Calculated properties

Calculations on Cu on the Sn site in tetragonal SnBeCu2Se4 (space group No. 82) (under the most favorable growth conditions for the defect) with r2SCAN with HSE06 band edges yield a formation energy at the VBM for charge state -3 of 4.51 eV.
With r2SCAN+rVV10 shifted to the HSE06 gap, we obtain for orthorhombic C8H12MnN2O4S (space group No. 26) a direct absorption edge (α = 1 μm⁻¹) of 5.14 eV, a calculated onset energy in excess of the band gap E_g of 0.49 eV, a direct absorption edge (α = 10 μm⁻¹) of 6.26 eV, a direct contribution to the absorption coefficient at 589 nm of 0.00 per μm and a theoretical maximum power conversion efficiency of a 0.5 μm thick solar cell from direct absorption of 0.0 %.
In the lab, the interface of GaAs with AlAs shows a conduction band offset of 0.29 eV (AlAs's edge is the higher, 300 K). Calculations on the cubic GaAs(100)/cubic AlAs(100) heterojunction, lattice match 2 with HSE06 hybrid DFT (remark: this method missed its lab check) yield a CBM of GaAs relative to AlAs of -0.10 eV.
As measured, LaCuO2 (R-3m) has a volume of 18.10 Å³/atom (diffraction). With r2SCAN meta-GGA, we obtain for delafossite LaCuO2 (space group R-3m) a mean atomic volume of 18.1 Å³/atom.
With HSE06 hybrid DFT, we obtain for monoclinic FeNaRb2O4 (space group No. 5) a max abs(m) in Fe atomic spheres of 2.33 μB and a max abs(m) in O atomic spheres of 0.14 μB.
Calculations on rhombohedral Sn2HgCa4 (space group No. 166) with r2SCAN meta-GGA yield a calculated bandgap of 0.00 eV.
In experiments on unstrained NaCl (Fm-3m), the band gap is 8.5 eV. With rSCAN, we obtain for halite (sodium chloride) ((110) in-plane biaxial strain of +2.4%, no out-of-plane cell relaxation) a calculated bandgap of 5.78 eV.
As measured, GaHo4SbS9 (Aea2) has a volume of 21.48 Å³/atom (293 K, diffraction). Calculations on orthorhombic GaHo4SbS9 (space group No. 41) with r2SCAN meta-GGA yield a mean atomic volume of 21.7 Å³/atom.
Calculations on phenacite-type germanium nitride ((10-10) in-plane biaxial strain of -3%, no out-of-plane cell relaxation) with r2SCAN meta-GGA yield an average nearest-neighbor distance of 1.798 Å, a shortest N–neighbor distance in the first coordination shell of 1.794 Å and a d_max from N to its first coordination shell of 1.820 Å.
Calculations on C10H24Cu2N4O8 (space group P-1) (at 0.5 GPa) with HISS (remark: not the ground state) yield a calculated bandgap of 4.36 eV.
Calculations on cubic HfSc7 (space group No. 225) with r2SCAN meta-GGA yield a PDOS(E_F) of scandium 3d orbitals per eV per atom of Sc of 1.26 and a PDOS(E_F) of hafnium 5d orbitals per eV per atom of Hf of 1.59.
With r2SCAN meta-GGA, we obtain for monoclinic RuInSr2O6 (space group No. 14) a nearest-neighbour Ru–O distance of 1.95 Å, a nearest-neighbour In–O distance of 2.14 Å and a nearest-neighbour Sr–O distance of 2.51 Å.